Computed values

When C2 Mn1 N2 S2 [C2/m] is calculated with r²SCAN+rVV10, the isochoric heat capacity (50 K) is 33.6 J/(mol K), the isochoric heat capacity (100 K) is 73.5 J/(mol K), the isochoric heat capacity (200 K) is 112.0 J/(mol K), the isochoric heat capacity (298 K) is 129.5 J/(mol K), the isochoric heat capacity (600 K) is 151.2 J/(mol K) and the isochoric heat capacity (1000 K) is 162.4 J/(mol K).
We ran DFT-r2SCAN on Al2 Hf1 Ta2 [P4/mbm] and found that its energy above hull is 76 meV/atom, its cohesive energy is 6.19 eV/atom, its states at Fermi level is 0.48 per eV per atom, its unenhanced Sommerfeld coefficient is 5.65 mJ/(mol K²), its density is 11.21 g/cm³ and its formation energy with spin-orbit coupling is -0.299 eV/atom.
When Ag1 Mg5 Pt6 [Immm] is calculated with DFT-r2SCAN, the energy above hull is 15 meV/atom, the cohesive energy is 4.57 eV/atom, the states at Fermi level is 0.26 per eV per atom, the unenhanced Sommerfeld coefficient is 7.3 mJ/(mol K²), the density is 12.44 g/cm³ and the formation energy with spin-orbit coupling is -0.735 eV/atom.
When CaAg2Au4Ga [R-3m] is calculated with DFT-r2SCAN, the energy above hull is 118 meV/atom, the cohesive energy is 3.33 eV/atom, the states at Fermi level is 0.25 per eV per atom, the unenhanced Sommerfeld coefficient is 4.72 mJ/(mol K²), the density is 12.45 g/cm³ and the formation energy with spin-orbit coupling is -0.288 eV/atom.
We ran PBEsol with the coupling to phonons on Zr [Fm-3m] and found that its Sommerfeld coefficient γ is 7.79 mJ/(mol K²). Measurements on Zr (α, A3, P63/mmc) find a Sommerfeld coefficient of 2.77 mJ/(mol K²).
We ran r²SCAN+rVV10 on Cl1 I1 O1 Pa1 [R3m] and found that its energy above hull is 18 meV/atom, its cohesive energy is 5.66 eV/atom, its states at Fermi level is 0.05 per eV per atom, its unenhanced Sommerfeld coefficient is 0.48 mJ/(mol K²), its density is 7.01 g/cm³ and its formation energy with spin-orbit coupling is -2.547 eV/atom.
We ran r²SCAN+rVV10 on Ba1 Mn1 Si1 [P4/nmm] and found that its energy above hull is 0.0 meV/atom, its cohesive energy is 3.93 eV/atom, its states at Fermi level is 0.16 per eV per atom, its unenhanced Sommerfeld coefficient is 1.17 mJ/(mol K²) and its density is 4.78 g/cm³.
We ran r²SCAN+rVV10 on Ba3GaS4Br [Pnma] and found that its isochoric heat capacity (50 K) is 91.8 J/(mol K), its isochoric heat capacity (100 K) is 155.7 J/(mol K), its isochoric heat capacity (200 K) is 198.0 J/(mol K), its isochoric heat capacity (298 K) is 211.5 J/(mol K), its isochoric heat capacity (600 K) is 221.4 J/(mol K) and its isochoric heat capacity (1000 K) is 223.2 J/(mol K).
When Al1 Cu6 Zn5 [Cmmm] is calculated with DFT-r2SCAN, the energy above hull is 14 meV/atom, the cohesive energy is 3.00 eV/atom, the states at Fermi level is 0.22 per eV per atom, the unenhanced Sommerfeld coefficient is 6.1 mJ/(mol K²) and the density is 8.14 g/cm³.
We ran DFT-r2SCAN on Ga1 Ge3 La2 Rh4 [P4̄m2] and found that its energy above hull is 16 meV/atom, its cohesive energy is 5.35 eV/atom, its states at Fermi level is 0.67 per eV per atom, its unenhanced Sommerfeld coefficient is 15.8 mJ/(mol K²) and its density is 8.72 g/cm³.
We ran DFT-r2SCAN on Ca4 Ir1 O6 [R3̄c] and found that its volume at 300 K is 12.92 Å³/atom, its density at 300 K is 5.24 g/cm³, its static bulk modulus is 120 GPa, its bulk modulus at 0 K is 116 GPa, its bulk modulus at 300 K is 113 GPa and its heat capacity at constant pressure at 300 K is 234 J/(mol K). Experimentally, it has a volume of 12.59 Å³/atom (293 K, diffraction).
When La5 Sn5 Zn2 [C2/m] is calculated with DFT-r2SCAN, the energy above hull is 67 meV/atom, the cohesive energy is 4.02 eV/atom, the states at Fermi level is 0.51 per eV per atom, the unenhanced Sommerfeld coefficient is 14.5 mJ/(mol K²), the density is 6.69 g/cm³ and the formation energy with spin-orbit coupling is -0.781 eV/atom.
We ran DFT-r2SCAN on La2YAg3 [P4/mmm] and found that its energy above hull is 9 meV/atom, its cohesive energy is 3.71 eV/atom, its states at Fermi level is 0.74 per eV per atom, its unenhanced Sommerfeld coefficient is 10.44 mJ/(mol K²) and its density is 7.24 g/cm³.
When La3OsCl3 [P21/m] is calculated with r²SCAN+rVV10, the energy above hull is 0.0 meV/atom, the cohesive energy is 5.37 eV/atom, the states at Fermi level is 0.12 per eV per atom, the unenhanced Sommerfeld coefficient is 1.89 mJ/(mol K²), the density is 5.54 g/cm³ and the formation energy with spin-orbit coupling is -1.751 eV/atom.
We ran r²SCAN+rVV10 on VS2 [R-3m] and found that its energy above hull is 34 meV/atom, its cohesive energy is 4.73 eV/atom, its states at Fermi level is 0.17 per eV per atom, its unenhanced Sommerfeld coefficient is 1.20 mJ/(mol K²) and its density is 3.52 g/cm³.
When I3 In1 O9 [R3̄] is calculated with r²SCAN+rVV10, the isochoric heat capacity (50 K) is 60 J/(mol K), the isochoric heat capacity (100 K) is 126 J/(mol K), the isochoric heat capacity (200 K) is 205 J/(mol K), the isochoric heat capacity (298 K) is 248 J/(mol K), the isochoric heat capacity (600 K) is 299 J/(mol K) and the isochoric heat capacity (1000 K) is 315 J/(mol K).
When calcite-type InBO₃ is calculated with first-order quasi-harmonic phonons in HSE06 (with r²SCAN's k-mesh correction), the mean linear thermal expansion at 300 K by HSE06 is 5.1 10⁻⁶/K, the mean linear thermal expansion from 300 to 1000 K by HSE06 is 6.4 10⁻⁶/K, the mean Grüneisen parameter at 300 K by HSE06 is 0.98, the thermal pressure coefficient at 300 K by HSE06 is 2.45 MPa/K, the Reuss bulk modulus at 300 K by HSE06 is 160.4 GPa and the heat capacity at constant pressure at 300 K by HSE06 is 79.5 J/(mol K). When it is measured, the bulk modulus is 158 GPa (synchrotron powder XRD in a diamond anvil cell at room temperature).
When Co3 Fe1 Nb2 [P6₃/mmc] is calculated with DFT-r2SCAN, the energy above hull is 86 meV/atom, the cohesive energy is 5.36 eV/atom, the states at Fermi level is 1.11 per eV per atom, the unenhanced Sommerfeld coefficient is 15.66 mJ/(mol K²) and the density is 8.82 g/cm³.
When C1 N1 V1 Zr1 [Pmma] is calculated with PBEsol+DMFT, the electronic heat capacity coefficient γ is 3.852 mJ/(mol K²).
When Eu1 H3 Li1 [Pm3̄m] is calculated with DFT-r2SCAN, the isochoric heat capacity (50 K) is 16.0 J/(mol K), the isochoric heat capacity (100 K) is 26.5 J/(mol K), the isochoric heat capacity (200 K) is 48.5 J/(mol K), the isochoric heat capacity (298 K) is 68.5 J/(mol K), the isochoric heat capacity (600 K) is 101.5 J/(mol K) and the isochoric heat capacity (1000 K) is 115.0 J/(mol K).
We ran r²SCAN+rVV10, harmonic on Bi2 La1 Pb2 [Cmcm] and found that its ratio of the lowest phonon gap's upper edge to its lower (1 if there is no gap) by r2SCAN is 1, its zero-point energy by r2SCAN is 11.9 meV per atom and its vibrational entropy at 298 K by r2SCAN is 282.5 J/(mol K).
We ran PBEsol+DMFT on delta′-Ti₂N [I4₁/amd] and found that its electronic heat capacity coefficient γ is 3.957 mJ/(mol K²).
When Ni1 Sb1 Sc2 [Amm2] (cell parameters taken from Sc₂NiAs) is calculated with PBEsol+DMFT, the electronic heat capacity coefficient γ is 5.564 mJ/(mol K²).
We ran DFT-r2SCAN on Y3Ag2Si4 [C2/m] and found that its energy above hull is 4 meV/atom, its cohesive energy is 4.74 eV/atom, its states at Fermi level is 0.34 per eV per atom, its unenhanced Sommerfeld coefficient is 7.29 mJ/(mol K²) and its density is 5.44 g/cm³.
We ran DFT-r2SCAN on Al3 Ca2 Cu1 [P6₃/mmc] and found that its energy above hull is 9 meV/atom, its cohesive energy is 3.47 eV/atom, its states at Fermi level is 0.31 per eV per atom, its unenhanced Sommerfeld coefficient is 4.32 mJ/(mol K²) and its density is 3.12 g/cm³.
When Ca1 Cu4 Si4 Sr1 [Cmmm] is calculated with DFT-PBEsol, the mean linear thermal expansion coefficient at 300 K is 12.81 10⁻⁶/K, the mean Grüneisen parameter at 300 K is 1.621, the heat capacity at constant pressure at 300 K is 234.3 J/(mol K) and the entropy at 298.15 K is 292.9 J/(mol K).
We ran DFT-r2SCAN on Hf1 P2 Sr1 [R3̄m] and found that its energy above hull is 0.0 meV/atom, its cohesive energy is 5.13 eV/atom, its states at Fermi level is 0.09 per eV per atom, its unenhanced Sommerfeld coefficient is 0.88 mJ/(mol K²), its density is 5.99 g/cm³ and its formation energy with spin-orbit coupling is -1.399 eV/atom.
We ran DFT-r2SCAN on Y2Ga5Al [I4/mmm] and found that its energy above hull is 71 meV/atom, its cohesive energy is 3.77 eV/atom, its states at Fermi level is 0.43 per eV per atom, its unenhanced Sommerfeld coefficient is 8.08 mJ/(mol K²) and its density is 6.01 g/cm³.
We ran DFT-r2SCAN on Cu10 Sb3 [P6₃/m] and found that its energy above hull is 86 meV/atom, its cohesive energy is 3.50 eV/atom, its states at Fermi level is 0.21 per eV per atom, its unenhanced Sommerfeld coefficient is 6.4 mJ/(mol K²), its density is 9.00 g/cm³ and its formation energy with spin-orbit coupling is 0.089 eV/atom.
We ran r²SCAN with the coupling to phonons on AlTi4N3 [P63/mmc] and found that its Sommerfeld coefficient γ in r2SCAN, with any correction for spin-orbit coupling is 2.76 mJ/(mol K²). In experiments on it, the Sommerfeld coefficient is 8.08 mJ/(mol K²).
When Pd4 Sc1 Sn3 Sr2 [P4̄m2] is calculated with DFT-r2SCAN, the energy above hull is 48 meV/atom, the cohesive energy is 4.17 eV/atom, the states at Fermi level is 0.46 per eV per atom, the unenhanced Sommerfeld coefficient is 10.7 mJ/(mol K²), the density is 7.18 g/cm³ and the formation energy with spin-orbit coupling is -0.788 eV/atom.
When Al2 Au1 Ba1 Mg1 [Imm2] is calculated with DFT-r2SCAN, the energy above hull is 40 meV/atom, the cohesive energy is 3.32 eV/atom, the states at Fermi level is 0.52 per eV per atom, the unenhanced Sommerfeld coefficient is 6.10 mJ/(mol K²), the density is 5.62 g/cm³ and the formation energy with spin-orbit coupling is -0.462 eV/atom.